First-principles data

* Hg2PCl2 [C2/m, monoclinic]: r²SCAN and r²SCAN+rVV10 optical permittivity ε_opt 6.32, ionic dielectric constant 16.5, refraction index 2.51, double refraction 0.137, reflectance in the transparent region below the gap 0.186, electronic polarisability 18.0 Å³ per formula unit
* Sc6In2O [Fm-3m], (110) surface, ending in 4 Sc over Sc2In2O and, on the other side, ending in Sc2In2O over 4 Sc: r2SCAN average surface formation energy 1.43 J/m^2, half the trace of the mean surface stress tensor (tensile positive) 1.1 N/m
* Li2MgSn6B16N16Se14 [P3, trigonal]: r²SCAN+rVV10 atomic volume 16.1 Å^3/atom
* K3Mg2USe6 [C2/m, monoclinic]: r²SCAN+rVV10 absolute value of the spin moment μ_S at the U site (SOC included) 1.22 Bohr magnetons
* CsRbAsP2 [Fmmm, orthorhombic]: r²SCAN+rVV10 hole effective mass along b 0.51 m_e, hole eff. mass (a direction) 1.4 m_e, effective hole mass along the crystallographic c axis 1.5 m_e
* Sr2CaSe3 [P-3m1, trigonal]: PET-OMAD-S (machine-learned potential) incompressibility 46 GPa
* RbLi(BH4)2 [Cmc21]: r2SCAN linear pressure coefficient of E_g -35.1 meV/GPa, calculated V(dE_g/dV) 0.56 eV, inverse volume compressibility 16.1 GPa
* CrMnIr4Ga2 [P4/mmm, tetragonal]: r2SCAN total magnetic moment per atom 0.75 μB/atom
* iridium ditelluride (IrTe2) [C2/m, monoclinic], (20-1) surface plane, terminated by Te over Te and Ir: r2SCAN work function φ 5.11 eV [measured: IrTe2 (P-3m1): work function = 5.3 eV (single crystal, (001) face, 298 K, photoemission secondary-electron edge)]
* Pd2Co3Pt2Ni [I-4m2]: PET-OMat-S (machine-learned potential) atomic volume 13.3 Å^3/atom
* MgBe2SeS2 [Cc], -1.2% uniaxial strain along [001]: CHGNet 0.3.0+D3(BJ) (machine-learned potential) atomic volume 17.1 Å^3/atom
* Cu5Sn2Te7 [C2], (112) surface, ending in Cu5Sn over Sn: r²SCAN+rVV10 work function φ 4.51 eV
* PdNb2Se6, two-dimensional structure: r2SCAN work function φ 5.33 eV
* CuAu-ordered copper indium sulfide, biaxially strained by -1% in the (001) plane: r2SCAN (remark: without LO-TO splitting) highest Γ-point phonon frequency 310 1/cm [measured: unstrained CuInS2 (I-42d): highest zone-centre phonon = 328 cm⁻¹ (infrared spectroscopy)]
* LaMgZn2Al [I-4m2, tetragonal]: r2SCAN average partial charge on lanthanum by Bader partitioning 1.43 e, average partial charge on magnesium by Bader partitioning 1.42 e, average partial charge on zinc by Bader partitioning -1.43 e, average partial charge on aluminum by Bader partitioning 0.00 e
* Y6WO12 [R-3], at 8 GPa: HSE06 calculated min. direct gap 4.495 eV, median photon energy hν for optical transitions 10.61 eV
* Hf4C2TeS [P-6m2]: r2SCAN (remark: metallic, and in good metals electrons carry most of the heat) Pugh's ratio B/G 1.42, v_l 5.26 km/s, transverse speed of sound 3.17 km/s, average sound velocity 3.51 km/s, Debye temperature 413 K, minimal lattice thermal conductivity (k_min) 1.0 W/m·K
* P63/mcm Zr5Al3C(10-11) on F-43m SiC(110): r²SCAN+rVV10 shortest film–substrate distance 1.89 Å, interface dipole potential -1.56 eV
* Rb2SrPbSb2 [Ibam, orthorhombic]: r²SCAN+rVV10 principal component of the electric field gradient at the rubidium site -1.94 ×10²¹ V/m², EFG asymmetry parameter η at the Rb site 0.76, magnitude of e²qQ/h at the Rb site 6.27 MHz, highest-frequency Rb NQR line 3.42 MHz, principal component of the electric field gradient at the strontium site 2.37 ×10²¹ V/m², EFG asymmetry parameter η at the Sr site 0.39
* Sr8Rh2Pd [P-1, triclinic]: r2SCAN ρλ along the worst axis 50.7 ×10⁻¹⁶ Ω m², charge-current spin polarization P_j 5 %
* La2Ag7Al3 [P2/m, monoclinic]: r2SCAN (remark: metallic, and in good metals electrons carry most of the heat) Pugh's ratio B/G 2.30, v_l 4.30 km/s, transverse speed of sound 2.26 km/s, average sound velocity 2.53 km/s, Debye temperature 275 K, minimal lattice thermal conductivity (k_min) 0.66 W/m·K
* V3SiC2 [P63/mmc, hexagonal]: r2SCAN enthalpy of formation -0.57 eV atom⁻¹
* ordered Cd0.6Hg0.4Se0.4Te0.6 [R3m, rhombohedral]: MACE-MPA-0+D3(BJ) (machine-learned potential) Voigt–Reuss–Hill shear modulus 11.98 GPa, aggregate Young's modulus Y (VRH) 32.75 GPa, elastic stiffness c11 62.50 GPa, elastic stiffness c12 33.37 GPa, elastic stiffness c13 27.99 GPa, elastic stiffness c33 65.86 GPa
* C5H8ClN3 [C2/m, monoclinic]: r²SCAN+rVV10 Cl 3p electron count per atom (filled states) 5.7, DOS-weighted average of E − E_VBM over occupied Cl 3p states -1.50 eV
* Fe2RhPt6 [C2/m, monoclinic]: r2SCAN magnetization 0.87 T, spin polarization P at the Fermi energy -31 %
* Er2SeS2 [Immm, orthorhombic]: r²SCAN+rVV10 BTE-calculated LTC along the a axis at 300 K using r2SCAN 8.36 W/m·K, lattice contribution to the thermal conductivity along b at 300 K (Boltzmann transport, r2SCAN meta-GGA) 7.58 W/m·K, lattice thermal conductivity κ_L in the c direction at 300 K from the phonon BTE with the r2SCAN functional 4.59 W/m·K, r2SCAN BTE mean free path Λ_50 at 50% thermal conductivity accumulation at 300 K 78.0 nm, Tr(κ_L)/3 of the isotopically pure material at 300 K (BTE, r2SCAN functional) 6.92 W/m·K, relative weight of four-phonon processes in the scattering of heat-conducting phonons at 300 K (r2SCAN Boltzmann transport) 13.3 %
* YZr2Al [P4/mmm]: SevenNet-l3i5 (machine-learned potential) incompressibility 72 GPa
* PrNi2Ge2 [I4/mmm, tetragonal], (105) surface plane, spin-paired calculation: r2SCAN specific surface energy 1.28 J/m^2
* ZrVO4 [P2/c, monoclinic]: r²SCAN+U average partial charge on zirconium by Bader partitioning 2.71 e, average partial charge on vanadium by Bader partitioning 2.21 e, average partial charge on oxygen by Bader partitioning -1.23 e
* ordered Mg0.75Cd0.25O [P-6m2, hexagonal]: BEEF-vdW incompressibility 113 GPa
* Na2Mg2NiH6 [Pnma, orthorhombic], H vacancy defect, Wyckoff 8d, x = 0.22, y = 0.48, z = 0.87: DD-RSH-CAM (0/+) level relative to the valence band maximum 1.10 eV, donor ionization energy (0/+) 2.24 eV, acceptor ionization energy (-/0) 2.27 eV, (-/0) level's depth below the conduction band minimum 1.08 eV
* CaTlSbI4Br2 [C2, monoclinic]: PET-MAD-S 1.6 (machine-learned potential) atomic volume 43.0 Å^3/atom